Calculations on GaB₄P₄Sb (Imm2) with PET-OMAD-S (machine-learned potential) yield a lowest optical phonon at the zone centre (negative if imaginary) of 91.12 cm⁻¹, a mean linear thermal expansion coefficient at 300 K of 2.716 10⁻⁶/K, a mean Grüneisen parameter at 300 K of 0.511, a heat capacity at constant pressure at 300 K of 176.2 J/(mol K) and an entropy at 298.15 K of 169.6 J/(mol K).
With PBEsol, we obtain for MgY₃O (Pm-3m) a lowest optical phonon at the zone centre (negative if imaginary) of 128.7 cm⁻¹, a mean linear thermal expansion coefficient at 300 K of 11.12 10⁻⁶/K, a mean Grüneisen parameter at 300 K of 1.373, a heat capacity at constant pressure at 300 K of 119.15 J/(mol K) and an entropy at 298.15 K of 158.80 J/(mol K).
With r2SCAN, we obtain for Al2B3N4As (Imm2) a lowest optical phonon at the zone centre (negative if imaginary) of 171.7 cm⁻¹, a mean linear thermal expansion coefficient at 300 K of 4.237 10⁻⁶/K, a mean Grüneisen parameter at 300 K of 1.140, a heat capacity at constant pressure at 300 K of 142.9 J/(mol K) and an entropy at 298.15 K of 100.4 J/(mol K).
Calculations on stannite-type Cu₂CdGeTe₄ with r2SCAN yield a lowest optical phonon at the zone centre (negative if imaginary) of 43.61 cm⁻¹, a mean linear thermal expansion coefficient at 300 K of 9.447 10⁻⁶/K, a mean Grüneisen parameter at 300 K of 1.036, a heat capacity at constant pressure at 300 K of 194.64 J/(mol K) and an entropy at 298.15 K of 339.76 J/(mol K).
With PBEsol, we obtain for CuCNTe (R3m) a lowest optical phonon at the zone centre (negative if imaginary) of 114.3 cm⁻¹, a mean electronic relative permittivity of 5.466, a thermal expansion coefficient across the c axis at 300 K of 13.91 10⁻⁶/K, a mean Grüneisen parameter at 300 K of 0.548, a heat capacity at constant pressure at 300 K of 82.80 J/(mol K) and an entropy at 298.15 K of 122.48 J/(mol K).
With PET-OMAD-S (machine-learned potential), we obtain for RuIn2 (Fddd) a lowest optical phonon at the zone centre (negative if imaginary) of 41.07 cm⁻¹, a mean linear thermal expansion coefficient at 300 K of 12.65 10⁻⁶/K, a mean Grüneisen parameter at 300 K of 2.184, a heat capacity at constant pressure at 300 K of 73.80 J/(mol K) and an entropy at 298.15 K of 113.67 J/(mol K).
With PBEsol, we obtain for LaRhTe (F-43m) a lowest optical phonon at the zone centre (negative if imaginary) of 103.9 cm⁻¹, a mean linear thermal expansion coefficient at 300 K of 12.94 10⁻⁶/K, a mean Grüneisen parameter at 300 K of 2.359, a heat capacity at constant pressure at 300 K of 74.91 J/(mol K), an entropy at 298.15 K of 126.72 J/(mol K) and a birefringence (extraordinary less ordinary index) of 0.000.
Calculations on ZrRu₂Ge (Fm-3m) with PET-OMAD-S (machine-learned potential) yield a lowest optical phonon at the zone centre (negative if imaginary) of 173.2 cm⁻¹, a mean linear thermal expansion coefficient at 300 K of 7.192 10⁻⁶/K, a mean Grüneisen parameter at 300 K of 1.789, a heat capacity at constant pressure at 300 K of 94.08 J/(mol K) and an entropy at 298.15 K of 117.52 J/(mol K).
With PBEsol, we obtain for AgBaAs (P-6m2) a lowest optical phonon at the zone centre (negative if imaginary) of 77.78 cm⁻¹, a mean linear thermal expansion coefficient at 300 K of 15.14 10⁻⁶/K, a thermal expansion coefficient across the c axis at 300 K of 12.33 10⁻⁶/K, a thermal expansion coefficient along the c axis at 300 K of 20.76 10⁻⁶/K, a mean Grüneisen parameter at 300 K of 1.539 and a heat capacity at constant pressure at 300 K of 74.76 J/(mol K).
Calculations on MgBe₂As₂ (P-3m1) with r2SCAN yield a lowest optical phonon at the zone centre (negative if imaginary) of 104.3 cm⁻¹, a mean linear thermal expansion coefficient at 300 K of 12.37 10⁻⁶/K, a thermal expansion coefficient across the c axis at 300 K of 11.01 10⁻⁶/K, a thermal expansion coefficient along the c axis at 300 K of 15.07 10⁻⁶/K, a mean Grüneisen parameter at 300 K of 1.379 and a heat capacity at constant pressure at 300 K of 107.95 J/(mol K).
With PET-OMAD-S (machine-learned potential), we obtain for InGa₂AlP₄ (I-4) a lowest optical phonon at the zone centre (negative if imaginary) of 83.68 cm⁻¹, a mean linear thermal expansion coefficient at 300 K of 4.097 10⁻⁶/K, a mean Grüneisen parameter at 300 K of 0.549, a heat capacity at constant pressure at 300 K of 175.28 J/(mol K) and an entropy at 298.15 K of 217.92 J/(mol K).
Calculations on CdIn₂SiO₆ (R-3) with PET-OMAD-S (machine-learned potential) yield a lowest optical phonon at the zone centre (negative if imaginary) of 120.7 cm⁻¹, a mean linear thermal expansion coefficient at 300 K of 5.734 10⁻⁶/K, a mean Grüneisen parameter at 300 K of 0.951, a heat capacity at constant pressure at 300 K of 190.9 J/(mol K) and an entropy at 298.15 K of 196.4 J/(mol K).
Calculations on tetragonal BaMoO₄ with r2SCAN yield a lowest optical phonon at the zone centre (negative if imaginary) of 76.98 cm⁻¹, a mean linear thermal expansion coefficient at 300 K of 11.94 10⁻⁶/K, a mean Grüneisen parameter at 300 K of 1.186, a heat capacity at constant pressure at 300 K of 117.42 J/(mol K) and an entropy at 298.15 K of 149.28 J/(mol K). Experimentally, BaMoO4 (I41/a) has a linear thermal expansion coefficient of 8.53 10⁻⁶/K (powder, 298 to 1273 K, high-temperature X-ray diffraction), a heat capacity of 118.4 J/(mol K) (298.15 K, low-temperature calorimetry) and a standard entropy of 152.7 J/(mol K) (298.15 K, low-temperature calorimetry).
Calculations on ordered Sn₀.₁₂₅Ge₀.₁₂₅Si₀.₇₅ (P-42m) with PBEsol yield a lowest optical phonon at the zone centre (negative if imaginary) of 77.98 cm⁻¹, a mean linear thermal expansion coefficient at 300 K of 2.702 10⁻⁶/K, a mean Grüneisen parameter at 300 K of 0.411, a heat capacity at constant pressure at 300 K of 21.09 J/(mol K) and an entropy at 298.15 K of 24.37 J/(mol K).
With r2SCAN, we obtain for GeSi5 (P2/m) a lowest optical phonon at the zone centre (negative if imaginary) of 97.06 cm⁻¹, a mean linear thermal expansion coefficient at 300 K of 3.054 10⁻⁶/K, a mean Grüneisen parameter at 300 K of 0.520, a heat capacity at constant pressure at 300 K of 121.92 J/(mol K) and an entropy at 298.15 K of 125.16 J/(mol K).
Calculations on In3As2N (I-4m2) with PET-OMAD-S (machine-learned potential) yield a lowest optical phonon at the zone centre (negative if imaginary) of 42.56 cm⁻¹, a mean linear thermal expansion coefficient at 300 K of 6.498 10⁻⁶/K, a mean Grüneisen parameter at 300 K of 0.850, a heat capacity at constant pressure at 300 K of 138.12 J/(mol K) and an entropy at 298.15 K of 207.42 J/(mol K).
Calculations on YCuSe₂ (C2/m) with PET-OMAD-S (machine-learned potential) yield a lowest optical phonon at the zone centre (negative if imaginary) of 67.70 cm⁻¹, a mean linear thermal expansion coefficient at 300 K of 12.89 10⁻⁶/K, a mean Grüneisen parameter at 300 K of 1.153, a heat capacity at constant pressure at 300 K of 97.08 J/(mol K) and an entropy at 298.15 K of 150.84 J/(mol K).
With PBEsol, we obtain for AlGa₅N₆ (R3) a lowest optical phonon at the zone centre (negative if imaginary) of 144.4 cm⁻¹, a mean electronic relative permittivity of 5.573, a mean linear thermal expansion coefficient at 300 K of 3.696 10⁻⁶/K, a mean Grüneisen parameter at 300 K of 0.823, a heat capacity at constant pressure at 300 K of 208.9 J/(mol K) and an entropy at 298.15 K of 183.8 J/(mol K).
With PBEsol, we obtain for ScInSe2 (R-3m) a lowest optical phonon at the zone centre (negative if imaginary) of 54.05 cm⁻¹, a mean linear thermal expansion coefficient at 300 K of 21.20 10⁻⁶/K, a thermal expansion coefficient across the c axis at 300 K of 13.22 10⁻⁶/K, a thermal expansion coefficient along the c axis at 300 K of 37.17 10⁻⁶/K, a mean Grüneisen parameter at 300 K of 1.807 and a heat capacity at constant pressure at 300 K of 99.48 J/(mol K).
With PET-OMAD-S (machine-learned potential), we obtain for HfPdCuIn (F-43m) a lowest optical phonon at the zone centre (negative if imaginary) of 110.2 cm⁻¹, a mean linear thermal expansion coefficient at 300 K of 13.57 10⁻⁶/K, a mean Grüneisen parameter at 300 K of 2.315, a heat capacity at constant pressure at 300 K of 99.60 J/(mol K) and an entropy at 298.15 K of 165.64 J/(mol K).
Calculations on BaMgSi (Pnma) with PET-OMAD-S (machine-learned potential) yield a lowest optical phonon at the zone centre (negative if imaginary) of 60.07 cm⁻¹, a mean linear thermal expansion coefficient at 300 K of 14.37 10⁻⁶/K, a mean Grüneisen parameter at 300 K of 1.012, a heat capacity at constant pressure at 300 K of 71.73 J/(mol K) and an entropy at 298.15 K of 106.86 J/(mol K).
Calculations on ordered PbS₀.₅Se₀.₅ (R-3m) with r2SCAN yield a lowest optical phonon at the zone centre (negative if imaginary) of 36.04 cm⁻¹, a mean linear thermal expansion coefficient at 300 K of 23.22 10⁻⁶/K, a thermal expansion coefficient across the c axis at 300 K of 23.88 10⁻⁶/K, a thermal expansion coefficient along the c axis at 300 K of 21.91 10⁻⁶/K, a mean Grüneisen parameter at 300 K of 2.637 and a heat capacity at constant pressure at 300 K of 51.52 J/(mol K).
With PBEsol, we obtain for SrAg₂Se₂ (P-3m1) a lowest optical phonon at the zone centre (negative if imaginary) of 50.09 cm⁻¹, a mean linear thermal expansion coefficient at 300 K of 19.47 10⁻⁶/K, a thermal expansion coefficient across the c axis at 300 K of 21.39 10⁻⁶/K, a thermal expansion coefficient along the c axis at 300 K of 15.62 10⁻⁶/K, a mean Grüneisen parameter at 300 K of 1.955 and a heat capacity at constant pressure at 300 K of 125.90 J/(mol K).
With r2SCAN, we obtain for K₂HfNbO₆ (Fm-3m) a lowest optical phonon at the zone centre (negative if imaginary) of 157.5 cm⁻¹, a mean linear thermal expansion coefficient at 300 K of 5.317 10⁻⁶/K, a mean Grüneisen parameter at 300 K of 1.066, a heat capacity at constant pressure at 300 K of 212.0 J/(mol K) and an entropy at 298.15 K of 231.5 J/(mol K).